Calculated properties

Within r²SCAN, hexagonal Mg2O8Ti3 [P63mc, No. 186] is found to have an elastic tensor component C11 of 342 GPa, an elastic tensor component C12 of 126 GPa, an elastic tensor component C13 of 84.0 GPa, an elastic tensor component C33 of 184 GPa and an elastic tensor component C44 of 41.8 GPa.
Sr2RhO4 [I41/acd] was studied in r²SCAN, where its average self-force constant of Sr equals 112 N/m, its average self-force constant of Rh equals 458 N/m and its average self-force constant of O equals 148 N/m.
Within HSE06, trigonal AgBaF6Tl [P312, No. 149] is found to have a computed smallest valence-to-conduction band separation at the same k-point of 3.33 eV, a computed band gap including spin-orbit coupling of 3.21 eV and a computed lowest direct bandgap including spin-orbit interaction of 3.25 eV.
Within r²SCAN, tetragonal Au3GeSr [P4/nmm, No. 129] is found to have a highest lattice vibrational frequency of 228 cm-1, an average phonon frequency of 93 cm-1, a Debye temp. (from avg. phonon frequency) of 179 K, a largest phonon DOS gap of 24 cm-1, a zero-point vibrational energy (ZPVE) of 17.3 meV per atom and a c_v at 298 K of 0.162 kJ/(kg K).
Conduction-band electrons in monoclinic C16H6O8Pb2 [C2/m, No. 12] was studied in r2SCAN + spin-orbit coupling, where its (S²σ/τ)_max at T = 300 K equals 7.1 ×10¹⁰ W/(m K² s), its (S²σ/τ)_max at T = 600 K equals 15 ×10¹⁰ W/(m K² s) and its (S²σ/τ)_max at T = 900 K equals 19 ×10¹⁰ W/(m K² s).
The neutral V_Ge defect in tetragonal GeIn2Te [I-42d, No. 122] was studied in r²SCAN, where its vacancy-induced change in total magnetic moment equals 0.00 μB.
Within r²SCAN, monoclinic Au7Zn5 [C2/m, No. 12] is found to have a Fermi-level density of states g(E_F) in the presence of SOC of 0.26 per eV per atom.
tetragonal AlFeGa4 [I4/mcm, No. 140] was studied in r2SCAN+DMFT at 600 K with a fixed double counting, paramagnetic, where its energy gap from paramagnetic DMFT equals 0.0 eV, its DMFT mass enhancement equals 1.50, its Sommerfeld coefficient γ per formula unit from DMFT equals 15.6 mJ/(mol K²), its largest instantaneous local magnetic moment along one axis from DMFT equals 1.77 μB and its largest long-lived local moment along one axis in paramagnetic DMFT equals 0.58 μB.
Within r²SCAN, monoclinic AgAsOS [P21, No. 4] is found to have a V/N of 20.7 Å³/atom.
Within r2SCAN+rVV10, C12H11NO3 [P-1] is found to have an energy above hull (E_hull) of 204 meV per atom, a cohesive energy E_c of 5.10 eV atom⁻¹ and a density of 1.50 g/cm^3.
monoclinic GaGdGe2O7 [P21/c, No. 14] was studied in r²SCAN, where its V_zz at the Gd nucleus equals 6.20 ×10²¹ V/m², its Gd-site field-gradient asymmetry parameter equals 0.44, its size of the Gd NMR quadrupolar coupling C_Q equals 190 MHz, its highest ν_NQR(Gd) equals 98.2 MHz, its V_zz at the Ga nucleus equals 5.03 ×10²¹ V/m² and its Ga-site field-gradient asymmetry parameter equals 0.93.
cinnabar (HgS) [P3221, No. 154] (temperature: 300 K) was studied in r2SCAN+rVV10, where its frequency at 50% cumulative lattice thermal conductivity equals 28 cm-1 and its frequency at 90% cumulative lattice thermal conductivity equals 80 cm-1.
Within r2SCAN+rVV10, triclinic Br3H3NSc [P-1, No. 2] is found to have an elastic tensor component C45 of 2.5 GPa, an elastic tensor component C46 of -1.7 GPa and an elastic tensor component C56 of -2.9 GPa.
monoclinic O3S [P21/c, No. 14] was studied in HSE06+D3(BJ), where its computed bandgap equals 7.50 eV.
Within r2SCAN+rVV10, fluorite-type PtIn2 (111)/hexagonal Ta2AlC (0001) is found to have a separation work of 2.99 J m⁻², a smallest cross-interface atomic separation of 2.77 angstrom and a contact potential V_c of -0.99 eV.
FeOCl [Pmmn] was studied in PBE0, where its length of lattice vector a equals 3.311 angstrom, its lattice parameter b equals 3.774 angstrom and its c equals 8.852 angstrom. In the lab, it shows a = 3.302, b = 3.78, c = 7.917 Å (diffraction, on the paper's own axes).
Within r²SCAN, rhombohedral BiLa6O12 [R-3, No. 148] is found to have an average DOS within approximately ±0.4 eV of the Fermi level of 0.860 states/eV per atom.
the interface of AlSb0.8125As0.1875 with GaSb (substrate: GaSb(001)) was studied in HSE06 + spin-orbit coupling, where its barrier height for electrons going from AlSb0.8125As0.1875 to GaSb equals -0.318 eV, its barrier height for holes going from AlSb0.8125As0.1875 to GaSb equals -0.534 eV, its computed bandgap of AlSb0.8125As0.1875 equals 1.441 eV and its computed bandgap of GaSb equals 0.589 eV.
cubic CuSr [Pm-3m, No. 221] was studied in PBEsol+D3(BJ), where its average DOS within approximately ±0.2 eV of the Fermi level equals 0.741 states/eV per atom, its mean magnitude of the group velocity on the Fermi surface equals 6.061 10⁵ m/s and its total-energy difference E − E_P63/mmc equals 104.0 meV per atom.
tetragonal BMg3N3 [P4/mmm, No. 123] (biaxial ε_∥ = -1%, (001) plane) was studied in HSE12s, where its strong optical absorption onset E_onset at 10 μm⁻¹ equals 4.725 eV, its spectral reflectance at 589 nm equals 12.05 %, its refractive index at a wavelength of 589 nm equals 2.061, its extinction coefficient at 589 nm equals 0.055, its refractive index at a wavelength of 193 nm equals 2.210 and its extinction coefficient at 193 nm equals 0.447.
monoclinic BrClPd [P21/c, No. 14] was studied in r2SCAN + spin-orbit coupling, where its r²SCAN energy gap with spin-orbit interaction equals 1.14 eV.
O3-CrLiO2 (temperature: 600 K) was studied in r2SCAN+U, where its lattice thermal conductivity along the a axis within a single 100 nm grain equals 7.5 W/(m·K), its b-axis κ_ph within one 100 nm crystallite equals 7.5 W/(m·K) and its grain-interior phonon thermal conductivity parallel to c at 100 nm grain size equals 2.5 W/(m·K).
trigonal Cl6CsLiPa [P-31c, No. 163] was studied in r2SCAN+rVV10, where its V/N equals 33.9 Å³/atom.
Within r2SCAN+rVV10, monoclinic Br5CaCsHg [C2/c, No. 15] is found to have a nearest-neighbour Hg–Br distance of 2.63 angstrom, a nearest-neighbour Ca–Br distance of 2.77 angstrom and a nearest-neighbour Cs–Br distance of 3.51 angstrom.